Computed values

[r2SCAN+rVV10] Ca4In5N4 (I4/mmm): average volume per atom = 18.6 Å³ per atom
[HSE06 hybrid DFT] KFeO2 (I-42d): average volume per atom = 15.9 Å³ per atom [experimental value: KFeO2 (Pbca): volume 15.55 Å³/atom (diffraction)]
[r2SCAN+rVV10] In(NO3)2F (P-1): average volume per atom = 12.8 Å³ per atom
[r2SCAN+rVV10] RbIBr2 (Pnma): average volume per atom = 36.1 Å³ per atom
[r2SCAN meta-GGA] VCoB3 (Cmcm): average volume per atom = 8.4 Å³ per atom [experimental value: volume 7.95 Å³/atom (diffraction)]
[PET-OMat-S (machine-learned potential)] InAl2PAs2 (I-4m2), +0.75% biaxial strain in the (001) plane: average volume per atom = 24.5 Å³ per atom
[r2SCAN+rVV10] Zn(NO3)2 (R-3): average volume per atom = 11.0 Å³ per atom
[DFT (PBE)] Cs2GeI4 (Cmcm): average volume per atom = 49.4 Å³ per atom
[GFN1-xTB (tight binding)] zinc-blende InP (F-43m), -1.2% uniaxial strain along [110]: average volume per atom = 26.5 Å³ per atom [experimental value: unstrained InP (F-43m): volume 25.03 Å³/atom (diffraction)]
[PET-MAD-S 1.6 (machine-learned potential)] GaScN2 (R-3m): average volume per atom = 10.3 Å³ per atom
[r2SCAN+rVV10] CaHSeI (P3m1): average volume per atom = 29.1 Å³ per atom
[DFT (PBE)] Ti3Ru (Pm-3n): average volume per atom = 15.8 Å³ per atom